Lattice thermal conductivity at 300 K: theory against experiment

fluorite-type SrCl2 (Fm-3m)
- calculated, r²SCAN: 2.91 W/(m K)
- calculated, PET-MAD-S 1.6+D3(BJ) (machine-learned potential): 3.029 W/(m K)
- calculated, PET-OMAD-S+D3(BJ) (machine-learned potential): 3.421 W/(m K)
- calculated, GGA-PBEsol: 2.842 W/(m K)
- calculated, PET-MAD-S 1.6 (machine-learned potential): 2.627 W/(m K)
- calculated, PET-OMat-S+D3(BJ) (machine-learned potential): 2.746 W/(m K)
- calculated, r2SCAN+rVV10: 3.4 W/(m K)
- calculated, PET-OMat-S (machine-learned potential): 1.954 W/(m K)
- lab: 2.2074 W/(m K) (thermal conductivity, ceramic, 299.01 K, hot pressed with 3 vol% TiO2, corrected for TiO2 and radiation, radial heat flow)
- lab: 2.3 W/(m K) (thermal conductivity, 300 K)
- lab: 2.11 W/(m K) (thermal conductivity, ceramic, 300 K, hot-pressed, impure, corrected for 3 vol% TiO2 opacifier)

sperrylite (PtAs2)
- calculated, PET-MAD-S 1.6 (machine-learned potential): 22.09 W/(m K)
- calculated, GGA-PBEsol: 29.11 W/(m K)
- calculated, r²SCAN: 27 W/(m K)
- lab: 40 W/(m K) (thermal conductivity, 300 K)

LaSc3(BO3)4 (C2/c)
- calculated, r²SCAN: 3 W/(m K)
- lab: 3.2 W/(m K) (thermal conductivity, monoclinic, single crystal, 300 K, undoped)

α-Zr (P63/mmc)
- calculated, r²SCAN: 12 W/(m K)
- lab: 21.1 W/(m K) (thermal conductivity, hcp, 293 K)
- lab: 22 W/(m K) (thermal conductivity, hexagonal, 293 K)
- lab: 23.7 W/(m K) (thermal conductivity)

colquiriite-type LiSrAlF6
- calculated, r²SCAN: 2.4 W/(m K)
- calculated, Boltzmann equation in r2SCAN: 2.4 W/(m K)
- lab: 3.3 W/(m K) (thermal conductivity, trigonal, 300 K)

kesterite Cu2ZnSnSe4 (I-4)
- calculated, r²SCAN: 7.075 W/(m K)
- calculated, PET-MAD-S 1.6 (machine-learned potential): 5.508 W/(m K)
- calculated, PET-OMat-S (machine-learned potential): 5.449 W/(m K)
- calculated, GGA-PBEsol: 7.507 W/(m K)
- calculated, PET-OMAD-S (machine-learned potential): 6.414 W/(m K)
- lab: 3.2 W/(m K) (thermal conductivity)
- lab: 3.3 W/(m K) (thermal conductivity, 300 K)

orthorhombic Sb2Se3 (Pnma)
- calculated, Boltzmann equation in r2SCAN+rVV10: 1 W/(m K)
- lab: 1 W/(m K) (thermal conductivity, 300 K)

Ru2TaAl (Fm-3m)
- calculated, Boltzmann equation in PET-MAD, on a structure that the potential relaxed and DFT didn't, by the Boltzmann equation in a learned potential: 23.12 W/(m K)
- lab: 6.7 W/(m K) (thermal conductivity, polycrystal, 295 K, measured total)

Pd (Fm-3m)
- calculated, r²SCAN: 14 W/(m K)
- lab: 0.718 W/(cm K), or 71.8 W/(m K) (thermal conductivity, face-centered cubic, 298 K)
- lab: 71.1 W/(m K) (thermal conductivity, 273 to 373 K)
- lab: 71.2 W/(m K) (thermal conductivity, 293 K)
- lab: 0.7 W/(cm K), or 70 W/(m K) (thermal conductivity, 293 K)

PbMoO4 (I41/a)
- calculated, Boltzmann equation in PET-MAD, on a structure that the potential relaxed and DFT didn't, by the Boltzmann equation in a learned potential: 1.34 W/(m K)
- lab: 1.5 W/(m K) (thermal conductivity, 295 K, quoted from Pinnow et al.)

zinc-blende ZnS
- calculated, Boltzmann equation in PBEsol: 40.9 W/(m K)
- calculated, r²SCAN: 35.34 W/(m K)
- calculated, Boltzmann equation in r2SCAN+rVV10: 38.6 W/(m K)
- calculated, PET-OMat-S+D3(BJ) (machine-learned potential): 42.58 W/(m K)
- calculated, GGA-PBEsol: 41.39 W/(m K)
- calculated, Boltzmann equation in PET-MAD, on a structure that the potential relaxed and DFT didn't, by the Boltzmann equation in a learned potential: 43.85 W/(m K)
- calculated, Boltzmann equation in r2SCAN: 36 W/(m K)
- calculated, Slack's formula on r2SCAN's elastic constants: 12.7 W/(m K)
- lab: 27 W/(m K) (thermal conductivity, 300 K)
- lab: 26.6 W/(m K) (thermal conductivity, sphalerite)

C40 NbSi2 (P6222)
- calculated, r²SCAN: 24 W/(m K)
- lab: 16.6 W/(m K) (thermal conductivity, 293 K)

D88 Zr5Si3
- calculated, r²SCAN: 14 W/(m K)
- lab: 12.142 W/(m K) (thermal conductivity, 293 K)
- lab: 12.1 W/(m K) (thermal conductivity, 293 K)

ZnS (F-43m)
- calculated, Boltzmann equation in PET-MAD, on a structure that the potential relaxed and DFT didn't, by the Boltzmann equation in a learned potential: 44.33 W/(m K)
- lab: 0.27 W/(cm K), or 27 W/(m K) (thermal conductivity, cubic, 300 K)
- lab: 0.264 W/(cm K), or 26.4 W/(m K) (thermal conductivity, zincblende, 273 K)
- lab: 26.6 W/(m K) (thermal conductivity, sphalerite, single crystal, 273 K)

CuCrS2 (R3m)
- calculated, r²SCAN: 2.7 W/(m K)
- lab: 1.1 W/(m K) (thermal conductivity, polycrystal, 295 K, less the electrons' part, light flash diffusivity with Dulong-Petit heat capacity)